Simulation summary

* tetragonal Os4IrCoSi2 [P-4m2], lattice parameters set to Mo4IrCoSi2 values: PBEsol+DMFT electronic heat capacity coefficient 51.856 mJ/(mol K²)
* NiSe2 [P-3m1]: PBEsol+DMFT electronic heat capacity coefficient 3.849 mJ/(mol K²) [expt.: NiSe2 (Pa-3): Sommerfeld coefficient 8.49 mJ/(mol K²) (by heat capacity)]
* tetragonal CaRu2Al3 [P4/mmm]: PBEsol+DMFT electronic heat capacity coefficient 6.864 mJ/(mol K²)
* tetragonal MoWB [P4/mbm]: PBEsol+DMFT electronic heat capacity coefficient 5.064 mJ/(mol K²)
* tetragonal NbMoPt6 [P4/mmm], -1% biaxial strain parallel to (001): PBEsol+DMFT electronic heat capacity coefficient 42.264 mJ/(mol K²)
* tetragonal LaRu2GeSi [I4mm], lattice parameters set to LaCo2GeSi values: PBEsol+DMFT electronic heat capacity coefficient 7.750 mJ/(mol K²)
* Ni3Cu [Imm2], (100) surface, 3.7 Å film: PBEsol+DMFT electronic heat capacity coefficient 159.36 mJ/(mol K²)
* Ta2HfMoP4 [P3m1]: PBEsol+DMFT electronic heat capacity coefficient 5.176 mJ/(mol K²)
* L12 TiNi3: PBEsol+DMFT electronic heat capacity coefficient 3.544 mJ/(mol K²)
* C15 TiCo2: PBEsol+DMFT electronic heat capacity coefficient 15.075 mJ/(mol K²)
* V2Mn [I4/mmm]: PBEsol+DMFT electronic heat capacity coefficient 4.134 mJ/(mol K²)
* monoclinic Mg2NiN2 [C2/m], +3% biaxial strain parallel to (001): PBEsol+DMFT electronic heat capacity coefficient 0.345 mJ/(mol K²)